Within r2SCAN+rVV10, Ba2ScSnTe5 [Cmc2_1, orthorhombic] is found to have a volume of 35.3 Å³/atom. Within r²SCAN, WN2 (tungsten dinitride) [P-6m2, hexagonal] (biaxially strained by +1.2% in the (10-10) plane) is found to have a volume of 9.7 Å³/atom. Experimentally, unstrained WN2 (R-3m) has a volume of 13.18 Å³/atom (diffraction). Within r²SCAN, Zr4AuZnC2 [P-6m2, hexagonal] is found to have a volume of 17.0 Å³/atom. NiSe4 [I4/mmm] was studied in r2SCAN+rVV10, where its volume equals 23.9 Å³/atom. Y2Zn17 [R-3m] was studied in BEEF-vdW, where its volume equals 16.4 Å³/atom. As measured, it has a volume of 16.07 Å³/atom (diffraction). Within vdW-DF2, Li2TiF6 (lithium hexafluorotitanate) [Fm-3m, cubic] is found to have a volume of 12.8 Å³/atom. Measurements on Li2TiF6 (P42/mnm) find a volume of 10.64 Å³/atom (diffraction). Mg3IrIn3Ge2 [P-62m, hexagonal] was studied in r²SCAN, where its volume equals 20.4 Å³/atom. TiS2Cl2 [C2/m, monoclinic] was studied in r2SCAN+rVV10, where its volume equals 21.2 Å³/atom.